First-principles data

[r²SCAN] Ba3Rh2MoO9 [P63/mmc, hexagonal], at 300 K: lattice thermal conductivity = 4.3 W/m·K, phonon thermal conductivity of the isotopically pure crystal = 4.4 W/m·K, κ_lat (grain size 100 nm) = 3.3 W/m·K, lattice thermal diffusivity (D_lat) = 1.8 mm²/s, constant-volume volumetric heat capacity ρc_v = 2.44 MJ/(m³ K), mode-heat-capacity-weighted average anharmonic linewidth as a percentage of frequency = 1.3
[r²SCAN] Nd3CuGeS7 [P63, hexagonal], at 600 K: lattice thermal conductivity = 1.3 W/m·K, phonon thermal conductivity of the isotopically pure crystal = 1.3 W/m·K, κ_lat (grain size 100 nm) = 0.99 W/m·K, lattice thermal diffusivity (D_lat) = 0.69 mm²/s, constant-volume volumetric heat capacity ρc_v = 1.84 MJ/(m³ K), mode-heat-capacity-weighted average anharmonic linewidth as a percentage of frequency = 4.2
[r²SCAN] YGaTeO6 [P-31c, trigonal], at 300 K: lattice thermal conductivity = 11 W/m·K, phonon thermal conductivity of the isotopically pure crystal = 11 W/m·K, κ_lat (grain size 100 nm) = 6.6 W/m·K, lattice thermal diffusivity (D_lat) = 4.3 mm²/s, constant-volume volumetric heat capacity ρc_v = 2.49 MJ/(m³ K), mode-heat-capacity-weighted average anharmonic linewidth as a percentage of frequency = 1.2
[r²SCAN] Li2CeP2 [P-3m1, trigonal], at 300 K: κL,a = 11 W/m·K, κL along b = 11 W/m·K, lattice part of the thermal conductivity along c = 6.8 W/m·K
[r²SCAN] YAg2InO4 [P-3m1, trigonal], at 300 K: lattice thermal conductivity = 13 W/m·K, phonon thermal conductivity of the isotopically pure crystal = 13 W/m·K, κ_lat (grain size 100 nm) = 7.8 W/m·K, lattice thermal diffusivity (D_lat) = 5.8 mm²/s, constant-volume volumetric heat capacity ρc_v = 2.20 MJ/(m³ K), mode-heat-capacity-weighted average anharmonic linewidth as a percentage of frequency = 2.1
[r²SCAN] SrScSi4N7 [P63mc, hexagonal], at 600 K: κL,a = 5.7 W/m·K, κL along b = 5.7 W/m·K, lattice part of the thermal conductivity along c = 6.4 W/m·K
[r2SCAN+U] Ca2NiCoSi4O12 [C2], at 600 K: κL,a = 3.2 W/m·K, κL along b = 2.9 W/m·K, lattice part of the thermal conductivity along c = 5.6 W/m·K
[r²SCAN] ZnIn2SnO6 [R3, rhombohedral], at 600 K: lattice thermal conductivity = 3.4 W/m·K, phonon thermal conductivity of the isotopically pure crystal = 3.4 W/m·K, κ_lat (grain size 100 nm) = 2.6 W/m·K, lattice thermal diffusivity (D_lat) = 1.1 mm²/s, constant-volume volumetric heat capacity ρc_v = 3.22 MJ/(m³ K), mode-heat-capacity-weighted average anharmonic linewidth as a percentage of frequency = 4.7
[r2SCAN+U] Ba2FeO4 [P21/c, monoclinic], at 300 K: κL,a = 1.2 W/m·K, κL along b = 1.2 W/m·K, lattice part of the thermal conductivity along c = 1.2 W/m·K
[r2SCAN+rVV10] Ga2TeSe2 [Cc, monoclinic], at 600 K: lattice thermal conductivity = 1.3 W/m·K, phonon thermal conductivity of the isotopically pure crystal = 1.3 W/m·K, κ_lat (grain size 100 nm) = 0.96 W/m·K, lattice thermal diffusivity (D_lat) = 0.88 mm²/s, constant-volume volumetric heat capacity ρc_v = 1.49 MJ/(m³ K), mode-heat-capacity-weighted average anharmonic linewidth as a percentage of frequency = 3.5
[r2SCAN+rVV10] Zn4MnTe4Se [I-4, tetragonal], at 300 K: lattice thermal conductivity = 8.8 W/m·K, phonon thermal conductivity of the isotopically pure crystal = 9.0 W/m·K, κ_lat (grain size 100 nm) = 3.5 W/m·K, lattice thermal diffusivity (D_lat) = 6.1 mm²/s, constant-volume volumetric heat capacity ρc_v = 1.45 MJ/(m³ K), mode-heat-capacity-weighted average anharmonic linewidth as a percentage of frequency = 1.0
[r2SCAN+rVV10] Cd2As3I [C2/c], at 300 K: κL,a = 1.7 W/m·K, κL along b = 1.6 W/m·K, lattice part of the thermal conductivity along c = 1.6 W/m·K
[r²SCAN] Ca2HfZrN4 [P2/m, monoclinic], at 600 K: lattice thermal conductivity = 4.5 W/m·K, phonon thermal conductivity of the isotopically pure crystal = 4.5 W/m·K, κ_lat (grain size 100 nm) = 3.6 W/m·K, lattice thermal diffusivity (D_lat) = 1.5 mm²/s, constant-volume volumetric heat capacity ρc_v = 2.96 MJ/(m³ K), mode-heat-capacity-weighted average anharmonic linewidth as a percentage of frequency = 5.3
[r2SCAN+rVV10] CdZnTe2 [Cm, monoclinic], at 300 K: κL,a = 4.5 W/m·K, κL along b = 5.1 W/m·K, lattice part of the thermal conductivity along c = 4.9 W/m·K [measured: Cd0.5Zn0.5Te (alloy, F-43m): thermal conductivity = 2.473 W/(m K) (295 K, photopyroelectric diffusivity and effusivity)]
[r²SCAN] AuRhO2 [P63/mmc, hexagonal], at 300 K: lattice thermal conductivity = 74 W/m·K, phonon thermal conductivity of the isotopically pure crystal = 74 W/m·K, κ_lat (grain size 100 nm) = 31 W/m·K, lattice thermal diffusivity (D_lat) = 30 mm²/s, constant-volume volumetric heat capacity ρc_v = 2.49 MJ/(m³ K), mode-heat-capacity-weighted average anharmonic linewidth as a percentage of frequency = 0.43
[r²SCAN] beta-CeS2, at 300 K: lattice thermal conductivity = 2.8 W/m·K, phonon thermal conductivity of the isotopically pure crystal = 2.8 W/m·K, κ_lat (grain size 100 nm) = 2.1 W/m·K, lattice thermal diffusivity (D_lat) = 1.6 mm²/s, constant-volume volumetric heat capacity ρc_v = 1.70 MJ/(m³ K), mode-heat-capacity-weighted average anharmonic linewidth as a percentage of frequency = 1.8